Computed values

Formula, Space group, System, Theory, Remark, Result, lab value
ordered GaSb0.75As0.25, P-43m, -, HSE, -, "calculated minimum vertical gap between the valence and conduction bands 0.71 eV; calculated energy gap including spin-orbit interaction 0.25 eV; calculated direct gap Eg,dir with spin-orbit coupling included 0.49 eV", "GaSb0.75As0.25 (alloy, F-43m): band gap 0.68 eV (polycrystal, 300 K, optical)"
Rb2Ca2O3 (rubidium calcium oxide), P2_1/c, -, HSE, -, calculated minimum vertical gap between the valence and conduction bands 3.95 eV; calculated energy gap including spin-orbit interaction 3.87 eV, -
beta-Ag2MoO4, -, -, r2SCAN+U, -, calculated minimum vertical gap between the valence and conduction bands 2.40 eV; calculated energy gap including spin-orbit interaction 2.32 eV, "optical gap 3.38 eV (the highest of five samples, the lowest being 3.30 eV, at an unstated temperature, by diffuse reflectance, on a powder)"
KH2Cl3, C2/c, -, HSE, -, calculated minimum vertical gap between the valence and conduction bands 6.80 eV; calculated energy gap including spin-orbit interaction 6.80 eV, -
BaCrS2 (barium chromium sulfide), P4/nmm, -, HSE, -, calculated minimum vertical gap between the valence and conduction bands 1.15 eV, -
RbAg2PSe2S2, C2, -, r2SCAN+rVV10, -, calculated minimum vertical gap between the valence and conduction bands 1.36 eV, -
Fe2TiO4 (iron titanium oxide), C2/c, -, r2SCAN+U, -, calculated minimum vertical gap between the valence and conduction bands 0.90 eV, Fe2TiO4 (Fd-3m): band gap 2.12 eV
LaCuMgS3, P21/m, -, r²SCAN, -, calculated minimum vertical gap between the valence and conduction bands 1.11 eV, -
Sr2Bi2O5, P21/m, -, HSE, -, "calculated minimum vertical gap between the valence and conduction bands 3.28 eV; calculated energy gap including spin-orbit interaction 3.17 eV; calculated direct gap Eg,dir with spin-orbit coupling included 3.23 eV", -
SrMo3O10, P21/c, -, r2SCANh, -, calculated minimum vertical gap between the valence and conduction bands 3.50 eV; calculated energy gap including spin-orbit interaction 3.48 eV; mass per unit volume 4.82 g/cm3; E_hull (compound itself excluded from the hull) 35 meV/atom, -
KSbClF3, Pbca, -, HSE, -, "calculated minimum vertical gap between the valence and conduction bands 5.86 eV; calculated energy gap including spin-orbit interaction 5.73 eV; calculated direct gap Eg,dir with spin-orbit coupling included 5.76 eV", -
ZrSe2S, P2_1/m, -, HSE, -, calculated minimum vertical gap between the valence and conduction bands 1.38 eV; calculated energy gap including spin-orbit interaction 1.22 eV, -
BHS, P6_3mc, -, HSE06+D3, -, calculated minimum vertical gap between the valence and conduction bands 5.55 eV; mass per unit volume 2.00 g/cm3; E_hull (compound itself excluded from the hull) 35 meV/atom, -
Tl2HgUS4 (thallium mercury uranium sulfide), P2/m, -, HSE, -, "calculated minimum vertical gap between the valence and conduction bands 1.25 eV; calculated energy gap including spin-orbit interaction 0.99 eV; calculated direct gap Eg,dir with spin-orbit coupling included 0.99 eV", -
Ruddlesden-Popper Ba3Zr2S7, I4/mmm, -, HSE, -, calculated minimum vertical gap between the valence and conduction bands 1.57 eV, "Ba3Zr2S7 (P42/mnm): band gap 1.28 eV (single crystal, 295 K, photoluminescence peak)"
Rb3Tl3CrCl8, C2/m, -, HSE, -, calculated minimum vertical gap between the valence and conduction bands 3.19 eV; calculated energy gap including spin-orbit interaction 3.14 eV, -
Eu2Sn2O7, Fd-3m, -, HSE, -, calculated minimum vertical gap between the valence and conduction bands 3.05 eV, -
trirutile ZnTa2O6, -, -, GW (G0W0@r2SCAN), -, "calculated minimum vertical gap between the valence and conduction bands 4.77 eV; renormalisation factor Z at the valence-band maximum 0.75; quasiparticle renormalization factor Z at the CBM 0.81; calculated energy gap including spin-orbit interaction 4.75 eV; calculated direct gap Eg,dir with spin-orbit coupling included 4.75 eV", ZnTa2O6 (Pbcn): band gap 4.36 eV
SrGeSe2, C2/c, -, HSE, -, calculated minimum vertical gap between the valence and conduction bands 1.94 eV; calculated energy gap including spin-orbit interaction 1.83 eV, -
LiNdOSe, P4/nmm, -, HSE, 4f levels left out, calculated minimum vertical gap between the valence and conduction bands 3.57 eV, -
Sn2OBr2, C2/m, -, HSE, -, "calculated minimum vertical gap between the valence and conduction bands 2.27 eV; calculated energy gap including spin-orbit interaction 2.06 eV; calculated direct gap Eg,dir with spin-orbit coupling included 2.24 eV", -
FrLiSe (francium lithium selenide), P4/nmm, -, HSE, -, "calculated minimum vertical gap between the valence and conduction bands 2.92 eV; calculated energy gap including spin-orbit interaction 2.68 eV; calculated direct gap Eg,dir with spin-orbit coupling included 2.73 eV", -
CrF5, P21, -, r2SCAN+U+rVV10, -, calculated minimum vertical gap between the valence and conduction bands 1.01 eV, -
CsAgMnTe2 (cesium silver manganese telluride), Cmme, -, HSE, -, calculated minimum vertical gap between the valence and conduction bands 2.77 eV; calculated energy gap including spin-orbit interaction 2.56 eV, -
LiLaTe2 (lithium lanthanum telluride), Pmmn, -, HSE, -, "calculated minimum vertical gap between the valence and conduction bands 1.33 eV; calculated energy gap including spin-orbit interaction 1.11 eV; calculated direct gap Eg,dir with spin-orbit coupling included 1.16 eV", -
KNaZnIn2O5, P3m1, -, HSE, -, calculated minimum vertical gap between the valence and conduction bands 3.00 eV, -
antifluorite K2S, -, on the r2SCAN+rVV10 structure, CAM-B3LYP, -, calculated minimum vertical gap between the valence and conduction bands 6.24 eV, -
CdIn2S4 (cadmium indium sulfide), Fd-3m, on the r2SCAN structure, QSGW, -, calculated minimum vertical gap between the valence and conduction bands 2.91 eV, "smallest direct gap 2.62 eV (300 K, absorption)"
Zn2PAt, I-42d, -, r2SCAN+rVV10, -, "calculated minimum vertical gap between the valence and conduction bands 1.76 eV; calculated energy gap including spin-orbit interaction 1.34 eV; calculated direct gap Eg,dir with spin-orbit coupling included 1.34 eV", -
TiAs2O7, C2/c, -, r²SCAN, -, calculated minimum vertical gap between the valence and conduction bands 3.48 eV, -
Li4ZnGe2TeSe6, Cc, -, HSE, -, calculated minimum vertical gap between the valence and conduction bands 2.83 eV; calculated energy gap including spin-orbit interaction 2.48 eV, -
Ca3SnI2, Immm, -, HSE, -, "calculated minimum vertical gap between the valence and conduction bands 0.71 eV; calculated energy gap including spin-orbit interaction 0.51 eV; calculated direct gap Eg,dir with spin-orbit coupling included 0.70 eV", -